r²SCAN predicts that orthorhombic LaMgCu$_{2}$ (space group #59) has an E$_{hull}$ of 47 meV atom⁻¹, an E$_{coh}$ of 3.49 eV/atom, a density of states at the Fermi level of 0.74 per eV per atom, a bare Sommerfeld coefficient of 7.00 mJ/(mol K²) and a crystal density of 5.79 g/cm³. PBEsol+DMFT gives a (111) slab of Y$_{2}$FeGa$_{6}$ (around 15 Å in thickness, indices relative to the ordered structure's axes) an electronic specific heat coefficient of 30.969 mJ/(mol K²). r²SCAN+rVV10 gives orthorhombic Tl$_{3}$AsS$_{4}$ (space group #62) a C$_{V}$ at 50 K of 97.6 J/(mol K), a C$_{V}$ at 100 K of 140.8 J/(mol K), a C$_{V}$ at 200 K of 175.2 J/(mol K), a C$_{V}$ at 298 K of 187.2 J/(mol K), a C$_{V}$ at 600 K of 196.0 J/(mol K) and a C$_{V}$ at 1000 K of 198.4 J/(mol K). r²SCAN gives orthorhombic La$_{2}$RuN$_{3}$ (space group #71) an E$_{hull}$ of 0.0 meV atom⁻¹, an E$_{coh}$ of 5.86 eV/atom, a density of states at the Fermi level of 0.03 per eV per atom, a bare Sommerfeld coefficient of 0.42 mJ/(mol K²) and a crystal density of 7.49 g/cm³. r²SCAN predicts that orthorhombic Mg$_{6}$AlSn (space group #38) has an E$_{hull}$ of 91 meV atom⁻¹, an E$_{coh}$ of 2.15 eV/atom, a density of states at the Fermi level of 0.35 per eV per atom, a bare Sommerfeld coefficient of 6.64 mJ/(mol K²), a crystal density of 2.79 g/cm³ and a formation energy with SOC of -0.012 eV/atom. r²SCAN+U gives rutile FeF2 (space group P42/mnm) a C$_{V}$ at 50 K of 11.4 J/(mol K), a C$_{V}$ at 100 K of 31.8 J/(mol K), a C$_{V}$ at 200 K of 55.5 J/(mol K), a C$_{V}$ at 298 K of 64.5 J/(mol K), a C$_{V}$ at 600 K of 72.0 J/(mol K) and a C$_{V}$ at 1000 K of 73.8 J/(mol K). As measured, FeF2 (P42/mnm) has a heat capacity of 68.1 J/(mol K) (298.15 K, evaluated compilation). r²SCAN gives Hf5Al3N (space group P63/mcm) an E$_{hull}$ of 50 meV atom⁻¹, an E$_{coh}$ of 6.01 eV/atom, a density of states at the Fermi level of 0.56 per eV per atom, a bare Sommerfeld coefficient of 11.97 mJ/(mol K²), a crystal density of 10.33 g/cm³ and a formation energy with SOC of -0.746 eV/atom. r²SCAN predicts that orthorhombic K$_{2}$PbCu(NO$_{2}$)$_{6}$ (potassium lead hexanitrocuprate(II)) (space group #69) has a C$_{V}$ at 50 K of 150 J/(mol K), a C$_{V}$ at 100 K of 266 J/(mol K), a C$_{V}$ at 200 K of 354 J/(mol K), a C$_{V}$ at 298 K of 396 J/(mol K), a C$_{V}$ at 600 K of 473 J/(mol K) and a C$_{V}$ at 1000 K of 515 J/(mol K).